K3WF7 in Cm, monoclinic by r2SCAN+U → effective mass mn* for electrons 6° away from [10−1] 0.59 mₑ, effective mass mn* for electrons 15° away from [101] 0.67 mₑ, electron m* (∥ b) 0.74 mₑ
C12H24CdN10O10 in P-1, triclinic by r2SCAN+rVV10 → CB effective mass me* at 5° from the a* direction 7.1 mₑ, electron effective mass at 3° from the b axis 26 mₑ
Ti2I3Br3 in P-62m by r2SCAN+U+rVV10 → effective mass of conduction electrons within the a–b plane 11 mₑ, electron mass parallel to the c-axis 2.8 mₑ
Ra2CeO4 in Pbam by r²SCAN → electron mass parallel to the c-axis 20 mₑ
LiRuCl2F4 in P-421m, tetragonal by r2SCAN+rVV10 → effective mass of conduction electrons within the a–b plane 7.9 mₑ, electron mass parallel to the c-axis 27 mₑ
Cs2Pt(CN)4Br2 in C2/c, monoclinic by r²SCAN → electron m* (∥ b) 3.0 mₑ, CB effective mass me* at 14° from the a* direction 5.5 mₑ, me* at 14° from c 7.1 mₑ
MgZnSe2 in Pmc21, orthorhombic by r2SCAN+rVV10 → electron effective mass me* along the a direction 0.16 mₑ, electron mass parallel to the c-axis 0.19 mₑ, electron m* (∥ b) 0.20 mₑ
Y2S3 in Pnma, orthorhombic by r²SCAN → electron m* (∥ b) 0.39 mₑ, electron mass parallel to the c-axis 0.51 mₑ, electron effective mass me* along the a direction 0.61 mₑ
C24H24CoN6O4 in P-1, triclinic by r2SCAN+rVV10 → electron effective mass at 7° from the b axis 11 mₑ, me* at 6° from a 18 mₑ
BaMn3(PO4)3 in Imma, orthorhombic by r2SCAN+U → electron effective mass me* along the a direction 0.81 mₑ, electron mass parallel to the c-axis 0.99 mₑ
Tl2Y2UTe6 in C2/m, monoclinic by r2SCAN+rVV10 → electron effective mass me* along the a direction 2.9 mₑ, electron m* (∥ b) 3.5 mₑ
RbWOBr4 in C2/m, monoclinic by r2SCAN+U+rVV10 → electron m* (∥ b) 0.91 mₑ, electron effective mass me* along the a direction 7.5 mₑ
SrRhTeO6 in P-31c by r²SCAN → effective mass of conduction electrons within the a–b plane 5.2 mₑ, electron mass parallel to the c-axis 9.3 mₑ
Ti(CO3)2 in P21/c, monoclinic by r²SCAN → electron m* (∥ b) 0.87 mₑ, CB effective mass me* at 7° from the a* direction 0.87 mₑ, me* at 7° from c 1.7 mₑ
GaAs in P42/mnm by r2SCAN+rVV10 → effective mass of conduction electrons within the a–b plane 0.20 mₑ, electron mass parallel to the c-axis 0.36 mₑ [lab value: GaAs (F-43m): electron mass 0.066 m_e; GaAs (zincblende, F-43m): electron mass 0.068 m_e (300 K)]
C16H10CdCl2N10S2 in P-1, triclinic by r2SCAN+rVV10 → electron effective mass at 6° from the b axis 1.8 mₑ, me* at 5° from a 6.7 mₑ
C20H18O8 in P-1, triclinic by r2SCAN+rVV10 → effective mass mn* for electrons 4° away from [01−1] 0.61 mₑ, effective mass mn* for electrons 27° away from [10−1] 2.4 mₑ, effective mass mn* for electrons 10° away from [110] 19 mₑ
AgScZrS4 in Imma by r²SCAN → electron effective mass me* along the a direction 0.37 mₑ, electron m* (∥ b) 0.39 mₑ, electron mass parallel to the c-axis 0.77 mₑ
EuLuCuTe3 in Cmcm, orthorhombic by r2SCAN+rVV10 → electron effective mass me* along the a direction 0.32 mₑ, electron mass parallel to the c-axis 0.93 mₑ, electron m* (∥ b) 1.3 mₑ
PuO2(SO4) in P21/c by r²SCAN → effective mass mn* for electrons 17° away from [10−1] 6.7 mₑ, electron m* (∥ b) 36 mₑ
Li2ScGaBr6 in R3, rhombohedral by r2SCAN+rVV10 → effective mass of conduction electrons within the a–b plane 3.7 mₑ, electron mass parallel to the c-axis 3.2 mₑ
BaCuAsS3 in Pbam, orthorhombic by r²SCAN → electron mass parallel to the c-axis 0.39 mₑ, electron m* (∥ b) 0.70 mₑ, electron effective mass me* along the a direction 2.9 mₑ
CsF·2H2O in Pmc21, orthorhombic by r2SCAN+rVV10 → electron effective mass me* along the a direction 0.47 mₑ, electron mass parallel to the c-axis 0.51 mₑ, electron m* (∥ b) 0.54 mₑ
SrNiPaS3 in Cmcm, orthorhombic by r²SCAN → electron effective mass me* along the a direction 1.2 mₑ, electron mass parallel to the c-axis 4.0 mₑ, electron m* (∥ b) 4.7 mₑ
NiTi3Sb2(PO4)6 in R3, rhombohedral by r2SCAN+U → electron mass parallel to the c-axis 40 mₑ
MgV6O5F19 in P1, triclinic by r2SCAN+U+rVV10 → conduction-band effective mass along the [1−10] axis 5.1 mₑ
Tl3Y2USe6 in C2/m, monoclinic by r2SCAN+rVV10 → electron effective mass me* along the a direction 0.67 mₑ, electron m* (∥ b) 0.70 mₑ, me* (⊥ ab) 5.4 mₑ
PaBr4F in I4/m, tetragonal by r2SCAN+rVV10 → electron mass parallel to the c-axis 34 mₑ
Ca2BiAt in R-3m, rhombohedral by r2SCAN+rVV10 → effective mass of conduction electrons within the a–b plane 0.18 mₑ, electron mass parallel to the c-axis 0.25 mₑ
Cs3OsH7 in Fmm2 by r²SCAN → electron m* (∥ b) 0.28 mₑ, electron effective mass me* along the a direction 1.3 mₑ, electron mass parallel to the c-axis 1.6 mₑ
CoUI6 in P-1 by r2SCAN+U+rVV10 → me* at 20° from a 2.1 mₑ, electron effective mass at 20° from the b axis 14 mₑ
Rb2Pb3Cl8 in C2/m, monoclinic by r2SCAN+rVV10 → electron m* (∥ b) 0.40 mₑ, me* at 4° from c 0.71 mₑ, CB effective mass me* at 4° from the a* direction 1.6 mₑ